Experimental results

| composition | cell volume V, measured |
|---|---|
| Na2MoC3SeN3 (I41/amd, 160 atoms per cell, 110 K, diffraction) | 2609 Å³, or 16.31 Å³ per atom |
| SiC (6H, P63mc, Z = 6, 297 K, Debye-Scherrer) | 124.2 Å³, or 10.35 Å³ per atom |
| TaNiB2 (Pnma, 16 atoms per cell, diffraction) | 153.2 Å³, or 9.58 Å³ per atom |
| N4H16CuC4O8Cl2 (P-1, Z = 1, 293 K, diffraction) | 331.8 Å³, or 9.48 Å³ per atom |